Simulation summary

Task: estimate the r2SCAN+rVV10 result for monoclinic K<sub>3</sub>Pm<sub>2</sub>BiSe<sub>6</sub> (C2/m, #12) (remark: 4f levels left out).
Answer: energy above hull 0.0 meV/atom, density 5.03 g/cm³ and formation energy with spin-orbit coupling -1.646 eV/atom

Q: What does r2SCAN+rVV10 give for rhombohedral In<sub>4</sub>S<sub>5</sub> (R-3m, #166)?
A: The shear modulus is 21 GPa and the Young's modulus is 54 GPa.

When BaAg2 (Imma) is measured, the volume is 27.99 Å³/atom (293 K, diffraction).
Task: estimate the DFT-PBEsol result for orthorhombic BaAg<sub>2</sub> (Cmmm, #65).
Answer: volume 28.2 Å³/atom

In the lab, CoTe2 (Pnnm) shows a formation enthalpy of -0.282 eV/atom (measured at 603-723 K, corrected to 298 K with estimated heat capacity change, emf cell).
Q: What does r2SCAN+rVV10 give for orthorhombic CoTe<sub>2</sub> (Pbca, #61)?
A: The energy of formation is -0.18 eV/atom.

Q: What does TM give for In2GaTe2S (P4mm) (at 4 GPa)?
A: The calculated band gap is 0.00 eV.

Task: estimate the DFT-HSE06 result for rhombohedral HfTiFe<sub>3</sub>P<sub>2</sub> (R3m, #160).
Answer: density 8.775 g/cm³, mean distance to the nearest neighbour 2.372 Å, lattice constant a 3.915 Å, lattice constant c 19.49 Å and mean distance from the P site to its first shell of neighbours 2.516 Å

Q: What does DFT-r2SCAN give for cubic PdGaSn (100) (F-43m, #216)?
A: The surface energy is 0.94 J/m2.

Q: What does DFT-r2SCAN give for InB5O8(OH)2 (C2)?
A: The mean on site force constant (In) is 243 N/m, the mean on site force constant (H) is 143 N/m, the mean on site force constant (B) is 516 N/m and the mean on site force constant (O) is 430 N/m.

Q: What does DFT-HSE06 give for a C<sub>Sb</sub> center in orthorhombic Ba<sub>5</sub>Sb<sub>4</sub> (Cmce, #64) (site 8f at 0 0.11 0.61)?
A: The transition level above valence band (0/-1) is 0.52 eV and the transition level below conduction band (0/-1) is 0.21 eV.

Q: What does r2SCAN+rVV10 give for monoclinic Ca<sub>2</sub>InBi<sub>3</sub> (C2/c, #15)?
A: The plasma frequency is 3.57 eV, the rms Fermi velocity is 5.80 ×10⁵ m/s, the resistivity times mean free path is 25.4 ×10⁻¹⁶ Ω m², the lowest plasma frequency is 2.41 eV, the highest plasma frequency is 4.43 eV and the resistivity times mean free path along best axis is 19.1 ×10⁻¹⁶ Ω m².

Task: estimate the r2SCAN + SOC result for electron transport in orthorhombic K<sub>2</sub>AgSb (Cmcm, #63).
Answer: highest power factor over relaxation time (with a coefficient of at least 100 microvolt per K, 300 K) 3.7 ×10¹⁰ W/(m K² s) and highest power factor over relaxation time (with a coefficient of at least 100 microvolt per K, 600 K) 12 ×10¹⁰ W/(m K² s)

Task: estimate the DFT-r2SCAN result for MgAgAs-type HoAuSn (at 300 K).
Answer: lattice thermal conductivity 7.1 W/(m K), isotopically pure lattice thermal conductivity 7.2 W/(m K), lattice thermal conductivity in 100 nm grains 4.1 W/(m K), lattice thermal diffusivity 4.4 mm²/s, isochoric heat capacity 1.64 MJ/(m³ K) and heat capacity weighted anharmonic linewidth percent of frequency 0.70

Q: What does r2SCAN+rVV10 give for rhombohedral CaMgTe<sub>2</sub> (R-3m, #166)?
A: The hole mass (in the ab plane) is 1.0 m_e and the hole mass (along c) is 0.31 m_e.

Q: What does DFT-HSE06 give for monoclinic Au<sub>6</sub>In<sub>3</sub>Sb<sub>2</sub> (001) (P2<sub>1</sub>/c, #14) (4.9 Å film) (remark: doubtful: it includes the strain energy of another functional's geometry)?
A: The surface energy is 0.45 J/m2.

Q: What does r2SCAN+rVV10 give for trigonal Ti<sub>2</sub>Ni<sub>3</sub>Bi<sub>3</sub> (P3m1, #156)?
A: The density is 9.32 g/cm³, the energy above competing phases is 185 meV/atom, the cohesive energy is 4.15 eV/atom and the states at Fermi level is 0.70 per eV per atom.

Q: What does MACE-MPA-0 (machine-learned potential) give for PbCdSn2Se4 (P2/m)?
A: The shear modulus (Hill average) is 18.77 GPa, the Young's modulus (Hill average) is 49.83 GPa, the Poisson's ratio (Hill average) is 0.327, the longitudinal speed of sound in a polycrystal is 3.319 km/s, the transverse speed of sound in a polycrystal is 1.682 km/s and the elastic Debye temperature is 186.4 K.

Q: What does DFT-r2SCAN give for LaPtZn (P-6m2)?
A: The resistivity times mean free path along worst axis is 14.9 ×10⁻¹⁶ Ω m².

Q: What does DFT-r2SCAN give for Mo2Fe3B2 (Cmmm)?
A: The net moment is 1.14 μB/atom.

Task: estimate the DFT-HSE06 result for cubic K<sub>4</sub>Ta<sub>3</sub>NbO<sub>12</sub> (Im-3m, #229).
Answer: calculated band gap 3.31 eV

Q: What does DFT (LDA) give for monoclinic IrO6Sr2Zr (C2/m, monoclinic) (under an applied pressure of 2 GPa)?
A: The net moment is 0.00 μB/atom.

Task: estimate the r2SCAN+rVV10 result for CuAlGeTe4 (I-4).
Answer: rms displacement at 298 K (Te, c) 0.109 Å and rms displacement at 298 K (Te, perpendicular to c) 0.110 Å

Q: What does HSE06 + SOC give for a Si<sub>0.03125</sub>Ge<sub>0.96875</sub>/Si<sub>0.96875</sub>Sn<sub>0.03125</sub> heterostructure grown on Si<sub>0.25</sub>Ge<sub>0.75</sub>(001)?
A: The electron barrier from the first layer into the second is -0.664 eV, the hole barrier from the first layer into the second is 0.584 eV, the calculated first layer's gap is 0.739 eV and the calculated second layer's gap is 0.659 eV.

Task: estimate the DFT-r2SCAN result for orthorhombic Hf<sub>2</sub>BC (Amm2, #38).
Answer: lowest optical phonon at the zone centre (negative if imaginary) 154.2 cm⁻¹

Task: estimate the r2SCAN+rVV10 result for rhombohedral TlDySe<sub>2</sub> (R-3m, #166).
Answer: rms displacement along one axis at 0 K (Tl) 0.045 Å, rms displacement along one axis at 0 K (Dy) 0.036 Å and rms displacement along one axis at 0 K (Se) 0.043 Å